## Ti4AlGeN2 (space group P-6m2), (11-20) surface, 6.0 Å film
HSE results
average DOS within approximately ±0.2 eV of the Fermi level: 0.349 states/eV per atom

## VW2Cr (space group No. 225)
r²SCAN results
nearest-neighbour V–W distance: 2.63 Å
nearest-neighbour W–Cr distance: 2.63 Å

## La4Cu3Ge (space group No. 25)
r²SCAN results
bulk resistivity times mean free path along the axis where the product is largest: 126 ×10⁻¹⁶ Ω m²

## K2NiF4-type Ca2GeO4 (space group I4/mmm), electrons
HSE06 + SOC results
max. power factor/τ (T = 300 K): 2.7 ×10¹⁰ W/(m K² s)
max. power factor/τ (T = 600 K): 7.6 ×10¹⁰ W/(m K² s)
max. power factor/τ (T = 900 K): 14 ×10¹⁰ W/(m K² s)

## Y15Si9C (space group P63mc)
r²SCAN results
mean Y Bader volume: 17.6 Å³
mean Si Bader volume: 34.4 Å³
mean C Bader volume: 21.1 Å³

## rhombohedral AlF3(01-12) on a rhombohedral GaF3(01-12) substrate
r2SCAN+rVV10 with HSE06 band edges results
VBO (AlF3 − GaF3): 0.22 eV
CBO (AlF3 − GaF3): 3.20 eV

## Ga2Ge2O7 (space group No. 14)
r²SCAN results
first-order pressure coefficient of the electronic gap: 42.6 meV/GPa
computed volume deformation potential of the band gap aV: -4.78 eV
computed direct band gap deformation potential ∂Eg,dir/∂ln V: -4.67 eV
hydrostatic bulk modulus: 112 GPa

## Ca2NiCuGa (space group Imm2)
r²SCAN results
R at λ = 450 nm: 56 %
R at λ = 550 nm: 60 %
R at λ = 633 nm: 58 %
R at λ = 650 nm: 58 %

## Au2GeBr6 (space group No. 15)
r2SCAN+rVV10 results
computed minimum direct band gap with spin-orbit coupling: 1.40 eV

## amorphous Sn53In47 oxide
r2SCAN with HSE06's shift results
remark: a learned potential made the glass
n at 633 nm: 2.108

## Ti2FeRu3Rh2B2 (space group No. 55)
r²SCAN results
shear modulus μ: 133 GPa
Young's modulus (Y): 341 GPa

## Ca4CoO6 (space group R-3c)
r2SCAN+U results
B0: 124 GPa

## CClN (space group No. 107)
HSE06+D3 results
volume: 24.7 A^3/atom
measured: CClN (Pmmn): volume 21.63 Å³/atom (diffraction)

## crystalline PdTc on amorphous Al2O3, with 2 interfacial O atoms per nm²
r2SCAN with HSE06 band edges results
remark: a learned potential made the glass; doubtful
φBp: 3.36 eV

## NbFeCoIr (space group No. 47)
r2SCAN + SOC results
spin part of the magnetisation: 0.60 T

## gamma-germanium monotelluride, biaxial ε∥ = +3%, (001) plane
r2SCAN+rVV10 results
computed minimum direct band gap: 0.680 eV

## AgAlS2 (silver aluminum disulfide) (space group No. 156)
HSE results
computed direct band gap: 2.94 eV
computed band gap with SOC: 2.84 eV
measured: AgAlS2 (I-42d): band gap 3.19 eV (single crystal, 300 K, thermoreflectance); AgAlS2 (chalcopyrite, I-42d): band gap 3.13 eV

## SnSbSe2 (space group No. 11)
r2SCAN+rVV10 results
remark: has imaginary modes
minimum phonon frequency (negative if imaginary): -64 cm^-1
ω_max: 217 cm^-1

## Sn5W8O22 (space group P63/m)
r2SCAN+U shifted to the HSE06 gap results
refractive index perpendicular to the c axis at 589 nm: 2.91
index of refraction for c-polarized light (589 nm): 2.93

## Rh4SnSb (space group No. 63)
r²SCAN results
bulk resistivity times mean free path along the axis where the product is largest: 23.1 ×10⁻¹⁶ Ω m²

## Tb4N2Se3 (space group No. 12), absolute temperature 600 K
r²SCAN results
ω at 50% κph accumulation: 49 cm^-1
ω at 90% κph accumulation: 174 cm^-1

## C6H10N2O4 (space group No. 72)
HSE06+D3 results
volume: 8.0 A^3/atom
measured: volume 8.17 Å³/atom (293 K, diffraction)

## diamond-cubic elemental silicon (space group No. 227), hydrogen interstitial migration, +1 charge state
HSE results
migration barrier in all three dimensions: 0.51 eV

## LaSn5 (space group No. 71)
r²SCAN results
lanthanum 5d density of states at the Fermi energy per eV per lanthanum atom: 0.52
lanthanum 4f density of states at the Fermi energy per eV per lanthanum atom: 0.18
tin 5s density of states at the Fermi energy per eV per tin atom: 0.062
tin 5p density of states at the Fermi energy per eV per tin atom: 0.36

## Rb2LaThS4 (space group No. 10)
r2SCAN+rVV10 results
absolute value of the nuclear quadrupole coupling constant of thorium: 806 MHz
highest zero-field quadrupole resonance frequency of the Th nuclei: 239 MHz

## Sr2InBiP (space group No. 11)
r2SCAN+rVV10 results
mean net atomic charge of Sr from Bader analysis: 1.42 e
mean net atomic charge of In from Bader analysis: 0.03 e
mean net atomic charge of Bi from Bader analysis: -1.17 e
mean net atomic charge of P from Bader analysis: -1.70 e

## Sr2CuAu6Si (space group No. 166)
r²SCAN results
electron occupation of the 3d subshell per copper atom: 9.8
occupied Cu 3d band center relative to the Fermi level: -2.85 eV
electron occupation of the 5d subshell per gold atom: 9.8
occupied Au 5d band center relative to the Fermi level: -4.84 eV
electron occupation of the 3p subshell per silicon atom: 3.4
occupied Si 3p band center relative to the Fermi level: -4.40 eV

## Ca2CdO3 (space group No. 164), (10-10) surface plane, film thickness 5.9 Å
rSCAN results
surface electron affinity χ: 3.03 eV

## superhydrous phase B (Mg10Si3O14(OH)4) (space group No. 58)
r²SCAN results
hole eff. mass (c direction): 4.8 m₀
b-axis hole effective mass: 5.3 m₀
effective mass of holes in the a direction: 8.2 m₀

## CaPd2NiGa4 (space group R-3m)
GGA-PBEsol results
average DOS within approximately ±0.4 eV of the Fermi level: 0.403 states/eV per atom

## barium tetragermanate-type BaSi4O9 (space group No. 150), p-type transport
HSE06 + SOC results
thermoelectric power at 900 K and a carrier density of 1e+18 cm⁻³: 771 uV/K
thermoelectric power at 900 K and a carrier density of 1e+19 cm⁻³: 572 uV/K
thermoelectric power at 900 K and a carrier density of 1e+20 cm⁻³: 374 uV/K
thermoelectric power at 900 K and a carrier density of 1e+21 cm⁻³: 179 uV/K

## Ag2SnSe2 (space group R-3m)
r²SCAN results
remark: metallic, and in good metals electrons carry most of the heat
K/G: 4.18
speed of sound (longitudinal): 3.36 km/s
transverse wave speed cT: 1.43 km/s
mean acoustic wave velocity: 1.62 km/s
Debye characteristic temperature: 169 K
κ_min: 0.43 W/(m K)